{"compound": "NaSr4GdYAl(BO3)6", "space_group": "P1", "method": "r²SCAN", "ρ [g/cm³]": 4.39, "cohesive energy per atom [eV per atom]": 6.47}
{"compound": "SnGeO3", "space_group": "C2/c", "method": "HSE06", "calculated smallest direct gap [eV]": 2.78, "calculated electronic band gap E_g with SOC included [eV]": 2.33, "calculated SOC-corrected minimum direct gap [eV]": 2.77}
{"compound": "KHgIn3", "space_group": "No. 107", "method": "r²SCAN", "average QTAIM atomic volume of K [Å3]": 21.8, "average QTAIM atomic volume of Hg [Å3]": 33.7, "average QTAIM atomic volume of In [Å3]": 30.2}
{"compound": "KCdSb", "space_group": "No. 129", "system": "Sb-on-Cd antisite (Sb(Cd))", "method": "HSE06", "remark": "further charges may be stable", "transition level ε(0/+1) measured from the VBM [eV]": 0.36, "transition level ε(0/+1) measured down from the CBM [eV]": 0.01}
{"compound": "MgTiCdGa", "space_group": "No. 47", "system": "(010) in-plane biaxial strain of -1%", "method": "r²SCAN", "longest center-to-vertex distance in the Ti coordination polyhedron [angstrom]": 2.982, "strain along the (010) plane normal [%]": 0.770}
{"compound": "gamma-Y2Si2O7", "system": "Y-site Cr (Cr(Y))", "method": "r²SCAN with HSE06 band edges", "ZPL energy for hole capture by the -1 charge state [eV]": 4.55, "structural relaxation energy after a defect of charge -1 captures a hole [eV]": 1.85, "average phonon energy ⟨ħω⟩ for hole trapping at a defect of charge -1 [meV]": 54, "S (Huang–Rhys, lower bound) for h⁺ capture at q = -1": 34.3, "classical activation energy for non-radiative capture of a hole by the defect with charge -1 [eV]": 0.99, "emission peak energy for radiative hole capture in charge state -1 [eV]": 2.71}
{"compound": "Mn2ZrWO8", "space_group": "No. 65", "method": "HSE06", "calculated band gap E_g [eV]": 2.6}
{"compound": "Fe7Co", "space_group": "C2/m", "method": "r²SCAN", "plasma energy [eV]": 5.91, "rms band velocity at the Fermi level [×10⁵ m/s]": 4.85, "interconnect figure of merit ρλ [×10⁻¹⁶ Ω m²]": 9.33, "minimum plasma energy ħω_p [eV]": 5.73, "largest principal plasma frequency [eV]": 6.11, "ρλ along the most favorable axis [×10⁻¹⁶ Ω m²]": 8.62}
{"compound": "BaRh2Sn", "space_group": "No. 59", "method": "r²SCAN", "average QTAIM atomic volume of Ba [Å3]": 28.1, "average QTAIM atomic volume of Rh [Å3]": 23.4, "average QTAIM atomic volume of Sn [Å3]": 23.9}
{"compound": "RuRh4Al5", "space_group": "No. 83", "method": "r²SCAN", "calculated band gap E_g [eV]": 0.0}
{"compound": "PrPO4", "space_group": "No. 14", "experiment": "volume = 12.30 Å³/atom (diffraction)", "method": "r²SCAN+rVV10", "average volume per atom [Å³ per atom]": 12}
{"compound": "V2MoCr8", "space_group": "C2/m", "method": "r²SCAN", "C46 [GPa]": 1.3}